First-principles data

Task: estimate the HSE06 result for MgCd2ZnS4 (P3m1).
Answer: computed E_gap 2.69 eV

Task: estimate the r2SCAN+U+rVV10 result for orthorhombic VF2 (P21212, #18).
Answer: computed E_gap 2.72 eV

Q: What does SCAN give for monoclinic Sc5YN6 (C2/m, #12)?
A: The computed E_gap is 0.38 eV.

Q: What does HSE06 give for rhombohedral VNbK2O6 (R3m, #160)?
A: The computed E_gap is 3.45 eV.

Q: What does r2SCAN+rVV10 give for monoclinic Ge2As2Te (Cc, #9)?
A: The computed E_gap is 0.44 eV.

Task: estimate the PBEsol result for rock-salt ScS (uniaxial strain ε = +2.25% along [110]).
Answer: computed E_gap 0.00 eV
Measurements on unstrained ScS (Fm-3m) find a band gap of 0 eV (a metal, no gap).

Q: What does PBE0 give for rhombohedral Ti2MgCaO6 (R3, #146)?
A: The computed E_gap is 5.80 eV.

Q: What does PBE give for HfSi3O8 (C2/m) (on the lattice of GeSi3O8)?
A: The computed E_gap is 3.65 eV.

Task: estimate the r2SCAN result for purple gold (Al2Au) (+1% (001) biaxial strain).
Answer: computed E_gap 0.00 eV
In the lab, unstrained Al2Au (Fm-3m) shows a band gap of 0 eV (a metal, no gap).

Task: estimate the HSE06 result for orthorhombic Sn2SbTaO6 (Pmm2, #25).
Answer: computed E_gap 0.00 eV

Q: What does HSE06 give for the (0001) surface of β-Sn3N4 (d_slab = 6.9 Å)?
A: The computed E_gap is 0.87 eV.
When bulk Sn3N4 (γ, spinel, Fd-3m) is measured, the band gap is 1.55 eV.

Q: What does PBEsol give for tetragonal SnTiBa2O6 (P4/mmm, #123)?
A: The computed E_gap is 2.50 eV.